Ta2InC (space group No. 160), in the Hf2InC lattice
functional: PET-OMAD-S (machine-learned potential)
frequency of the lowest Γ-point optical mode (negative values denote imaginary frequencies): 58.03 cm-1

Pd3S (space group No. 63)
functional: r2SCAN-L
calculated E_gap: 0.00 eV

Ca12MgCu6 (space group No. 204)
functional: r²SCAN
real part of the dielectric function at 633 nm: -9.8
ε2 at 633 nm: 7.7

Mg3CdBeSeTe4 (space group No. 8)
functional: MACE-MPA-0 (machine-learned potential)
frequency of the lowest Γ-point optical mode (negative values denote imaginary frequencies): 31.01 cm-1

Ca4Ag2Sn (space group No. 166)
functional: r²SCAN
rigidity modulus: 19.2 GPa
modulus of elasticity: 47.9 GPa
Poisson's ratio ν: 0.25
density: 4.06 g/cm³
bulk modulus: 31.7 GPa
universal anisotropy index A^U: 0.23

Bi2WO6 (space group C2/m), (001) surface, ending in Bi over O, from the bulk band edges
functional: r²SCAN
CBM depth below vacuum: 3.19 eV

SrAcFeO4 (space group I4mm), spins up-up-down
functional: PBEsol
nearest-neighbor distance averaged over all atoms: 2.152 Å

Ca2MgRhO6 (space group P21/c)
functional: r²SCAN
rigidity modulus: 76.2 GPa
modulus of elasticity: 195 GPa
Poisson's ratio ν: 0.28
density: 4.43 g/cm³
bulk modulus: 145 GPa
universal anisotropy index A^U: 0.09

sillenite Bi12TiO20(100) slab, terminated by 2 O over Bi2O2, from the bulk band edges
functional: HSE06
CBM depth below vacuum: 2.84 eV

Ba2ScO3F (space group No. 129), -1.6% uniaxial deformation along [001]
functional: PET-OMat-S (machine-learned potential)
remark: without LO-TO splitting
highest phonon wavenumber at q = 0 (without LO–TO splitting): 588 cm-1

MoWAl10 (space group No. 150), 2:2 superlattice
functional: rSCAN
D(E) averaged from about 0.4 eV below to about 0.4 eV above EF: 0.176 states/eV per atom

Y5Sc4 (space group No. 69)
functional: r²SCAN
average volume per atom: 29.8 Å^3/atom

La2PuO6 (space group No. 71)
functional: r²SCAN
energy above the ground-state hull: 55 meV/atom
cohesive energy Ec: 6.44 eV atom⁻¹
density: 8.06 g/cm³
formation energy E_f calculated with spin–orbit coupling (SOC): -3.357 eV atom⁻¹

CaCoFeF6 (space group No. 102)
functional: r2SCAN+U
specific heat cv at 298 K: 0.724 J/(g K)

La2YCuTe5 (space group No. 36)
functional: r2SCAN+rVV10
shortest Cu–Te bond length: 2.60 Å
shortest Y–Te bond length: 2.92 Å
shortest La–Te bond length: 3.22 Å

HgCd2SeS2 (space group No. 36), at T = 300 K
functional: r2SCAN+rVV10
median phonon mean free path for heat conduction: 8.1 nm
median vg of heat-carrying phonons: 1.3 km s⁻¹
median phonon lifetime (heat-carrying modes): 6.1 ps

Hg3As2BrCl (space group No. 1)
functional: r2SCAN+D3(BJ)
average volume per atom: 29.4 Å^3/atom

TiSnPtSe6 (space group No. 149), ultrathin sheet, 4 ML
functional: rVV10
energy of cleavage: 0.37 J m-2

CaYMnFeC4 (space group No. 25)
functional: r²SCAN
calculated E_gap: 0.00 eV

Y4Rh2InGe4 (space group No. 12)
functional: r²SCAN
optical reflectivity R at 450 nm: 49 %
optical reflectivity R at 550 nm: 48 %
optical reflectivity R at 633 nm: 49 %
optical reflectivity R at 650 nm: 49 %

Bi2Pt2O7 (space group No. 227)
functional: r²SCAN
net spin moment: 0.00 μB per atom

Ba2SrYS4 (space group No. 10)
functional: r2SCAN+rVV10
barium 5p occupation number per atom: 6.0
mean energy of the filled barium 5p states measured from the Fermi level: -14.37 eV
yttrium 4d occupation number per atom: 1.9
sulfur 3p occupation number per atom: 5.2
mean energy of the filled sulfur 3p states measured from the Fermi level: -4.18 eV

Sc4C3 (space group I-43d), holes
functional: HSE06 + SOC
thermopower S with 1e+18 carriers/cm³ at room temperature: 410 μV/K
thermopower S with 1e+19 carriers/cm³ at room temperature: 219 μV/K
thermopower S with 1e+20 carriers/cm³ at room temperature: 72 μV/K

Sr2ZnF6(010) slab (space group No. 64), terminated by F over Sr, from the bulk band edges
functional: HSE06
surface ionisation energy: 8.31 eV

Mn3CoIr12 (space group P4/mmm)
functional: r²SCAN
magnitude of the spin contribution to the manganese magnetic moment in the presence of SOC: 3.41 μB
magnitude of the spin contribution to the cobalt magnetic moment in the presence of SOC: 1.93 μB
total spin magnetic moment with spin-orbit coupling: 0.22 μB per formula unit

SrAgPuCl6 (space group P-31c)
functional: r2SCAN+U
mean Bader atomic volume of silver: 21.2 Å3
mean Bader atomic volume of strontium: 19.0 Å3
mean Bader atomic volume of plutonium: 20.6 Å3
mean Bader atomic volume of chlorine: 33.3 Å3

Ra2NpN3 (space group No. 67)
functional: r²SCAN
energy above the ground-state hull: 0.0 meV/atom
cohesive energy Ec: 4.61 eV atom⁻¹
density: 9.04 g/cm³
formation energy E_f calculated with spin–orbit coupling (SOC): -1.024 eV atom⁻¹

AlGa3TeSeS2 (space group No. 1), P1 configuration, 0% heteroatomic pairs
functional: HSE06+D3
average volume per atom: 25.0 Å^3/atom

Ca2AgRh3O8 (space group No. 160)
functional: r²SCAN
average on-site harmonic force constant for silver: 61 N/m
average on-site harmonic force constant for calcium: 149 N/m
average on-site harmonic force constant for rhodium: 490 N/m
average on-site harmonic force constant for oxygen: 204 N/m

TaMoN (001) on gold (100), coincidence cell 2
functional: r2SCAN+rVV10
W_sep: 1.89 J m-2
shortest interatomic distance across the interface: 2.57 Å
contact potential: -2.42 eV

CaNi2As2 (space group No. 139)
functional: r²SCAN
unscreened Drude plasma energy: 4.79 eV
lowest bare plasma energy over all polarisations: 4.31 eV
lowest plasmon frequency: 2.80 eV
photon-energy span of the clear window above the plasmon: 0.00 eV
fraction of incident sunlight absorbed by an opaque specimen: 46 %
luminous transmittance of a 10 nm thick film: 34 %
lab value: plasma energy = 4.34 eV (single crystal, in the basal plane, 300 K, ab-plane reflectance)

GeSbSe3 (space group No. 148)
functional: BEEF-vdW
frequency of the lowest Γ-point optical mode (negative values denote imaginary frequencies): 18.75 cm-1